{"compound": "CeZnF6", "space_group": "R-3", "method": "r2SCAN+U", "cell volume per atom [Å³/atom]": 15.5}
{"compound": "zinc-blende CdTe", "space_group": "F-43m", "system": "+1.5% biaxial strain in the (111) plane", "lab value": "unstrained CdTe (F-43m): volume = 34.01 Å³/atom (diffraction)", "method": "PET-OMat-S+D3(BJ) (machine-learned potential)", "cell volume per atom [Å³/atom]": 35.3}
{"compound": "Li2PdPt", "space_group": "P-6m2", "method": "optB86b-vdW", "ρ_calc [g cm⁻³]": 9.55, "energy above the lowest-energy combination of other phases [meV/atom]": 6}
{"compound": "ZrSSe", "space_group": "P3m1", "system": "sheet, 1 layer thick", "method": "rSCAN", "remark": "doubtful: it includes the strain energy of another functional's geometry", "formation energy from the elements [eV per atom]": -1.69}
{"compound": "CsMn2SbO", "space_group": "I4mm", "method": "r2SCAN+rVV10", "current spin polarization P (maximized over direction) [%]": 0.0, "maximal altermagnetic spin-splitting energy [eV]": 0.00, "average altermagnetic spin splitting [eV]": 0.000, "energy gain of the most stable altermagnetic configuration over the lowest non-altermagnetic one [meV per magnetic atom]": -10.7}
{"compound": "CsCl-type ScRu", "system": "(001)-plane biaxial strain: -1%", "method": "PBEsol", "remark": "without LO-TO splitting", "highest optical phonon frequency at Γ [cm⁻¹]": 224}
{"compound": "MgHfF6", "space_group": "R-3", "method": "r2SCAN", "cell volume per atom [Å³/atom]": 15.0}
{"compound": "RbHS (rubidium hydrogen sulfide)", "space_group": "R3m", "method": "r2SCAN", "pressure coefficient of the mean refractive index [10⁻³ per GPa]": 35.18, "maximum stress-optic coefficient [per TPa]": 13.43, "maximum acousto-optical figure of merit n⁶p²/(ρv³) for longitudinal sound waves [10⁻¹⁵ s³/kg]": 28.39, "Brillouin figure (n⁷p²/ρv)_max [10⁻⁹ m² s/kg]": 266.6}